| Crystal | Space group | System | Functional | Remark | Result | experiment |
|---|---|---|---|---|---|---|
| BaPdBi | P-6m2 | - | r²SCAN+rVV10 | - | ΔE<sub>f</sub> -0.8 eV/atom | - |
| ScAlO3 | R32 | - | PET-OMAD-S (machine-learned potential) | - | atomic volume 10 Å³/atom | ScAlO3 (Pnma): volume = 9.30 Å³/atom (283 K, diffraction) |
| RhIrGe<sub>2</sub> | Pmn2<sub>1</sub> | - | DFT-r2SCAN | - | magnetic moment 0.0 μ_B/atom | - |
| YFeO<sub>3</sub> (YFO) | P6<sub>3</sub>cm | - | r²SCAN+U | - | maximum spin moment within an atomic sphere 3.86 μB | - |
| Mg<sub>14</sub>CrVO<sub>16</sub> | Pmmm | - | r²SCAN+U | - | magnetic moment 0.0 μ_B/atom | - |
| In<sub>2</sub>TeO<sub>6</sub> (indium tellurate) | P321 | Sb<sub>Te</sub>, at (0, 0, 0), Wyckoff 1a | r²SCAN with HSE06 band edges | further charges may be stable | zero-phonon line (ZPL) for electron capture at q = 0 1.99 eV; reorganisation energy λ for electron capture by a centre of charge 0 1.00 eV; mean phonon energy ħω for electron capture at q = 0 48 meV; HR factor S, lower limit (e⁻ capture, charge state 0) 20.7; classical barrier height E<sub>b</sub> for radiationless electron capture at defect charge 0 0.24 eV; emission maximum assuming radiative electron capture by a center of charge 0 0.98 eV | - |
| LiNi<sub>3</sub>AlO<sub>5</sub> | Cm | - | DFT-HSE06 | - | atomic volume 9 Å³/atom | - |
| ZrCdGa<sub>2</sub> | P4/mmm | - | DFT-r2SCAN | - | minimum optical phonon frequency ω<sub>min</sub> at the Γ point (imaginary modes negative) 110.4 1/cm | - |